AgNi2VS4 (P-42m, No. 111), [110] axis strained uniaxially by +2.4% by r2SCAN+rVV10 → volume per atom 20.2 Å³/atom
SrMgIn2 (Fm-3m, No. 225) by TPSS → volume per atom 27.4 Å³/atom
Zr6PdAl2 (P-62m, No. 189) by r2SCAN meta-GGA → volume per atom 20.9 Å³/atom
LiTl (Cmce) by r2SCAN meta-GGA → volume per atom 22.3 Å³/atom; vs measured: LiTl (Pm-3m): volume = 20.07 Å³/atom (diffraction)